First-principles data

PET-OMat-S+D3(BJ) (machine-learned potential) predicts that Cd3Mn2SeTe4 (space group I-4m2) (remark: not the ground state) has a volume of 31.6 Å³ per atom.
DFT-HSE06 predicts that Sr$_{2}$Al$_{2}$SiO$_{7}$ (space group Cmm2) has a volume of 13.6 Å³ per atom.
DFT-r2SCAN predicts that scheelite-type KRuO$_{4}$ has a volume of 16.8 Å³ per atom. Experiment gives it a volume of 17.03 Å³/atom (diffraction).
GAM gives Sr$_{2}$MnO$_{3}$ (space group Immm) a volume of 15.7 Å³ per atom.
DFT-HSE06 predicts that CaAl$_{2}$Te$_{4}$ (space group P$\bar{4}$2m) has a volume of 36.9 Å³ per atom.
BEEF-vdW gives Zr$_{2}$MoAu (space group Fm$\bar{3}$m) a volume of 19.5 Å³ per atom.
r2SCAN+rVV10 gives Ba$_{5}$As$_{2}$ (space group C2/c) a volume of 42.0 Å³ per atom.
DFT-r2SCAN gives Mg$_{2}$ZnSSe$_{2}$ (space group Imm2) a volume of 23.9 Å³ per atom.